r²SCAN gives TiCu3Zn9 (space group C2/m) a hull distance of 33 meV per atom, a cohesive energy of 2.40 eV per atom, a N(EF) of 0.35 per eV per atom, a bare linear specific-heat coefficient γb of 10.7 mJ/(mol K²) and a D_calc of 7.72 g/cc.

r²SCAN gives Y5SnGe2 (space group I4/mcm, #140) a hull distance of 31 meV per atom, a cohesive energy of 4.83 eV per atom, a N(EF) of 0.65 per eV per atom, a bare linear specific-heat coefficient γb of 12.32 mJ/(mol K²), a D_calc of 5.56 g/cc and a ΔHf (incl. SOC) of -0.877 eV per atom.

r²SCAN predicts that Ca3YAl8 (space group P3m1, #156) has a hull distance of 25 meV per atom, a cohesive energy of 3.65 eV per atom, a N(EF) of 0.50 per eV per atom, a bare linear specific-heat coefficient γb of 14.2 mJ/(mol K²) and a D_calc of 2.81 g/cc.

r²SCAN gives B20 FeGe a hull distance of 164 meV per atom, a cohesive energy of 4.16 eV per atom, a N(EF) of 0.30 per eV per atom, a bare linear specific-heat coefficient γb of 1.42 mJ/(mol K²) and a D_calc of 8.10 g/cc. Experiment gives it a Sommerfeld coefficient of 10.6 mJ/(mol K²) (at low temperatures, from the heat capacity, on single crystals).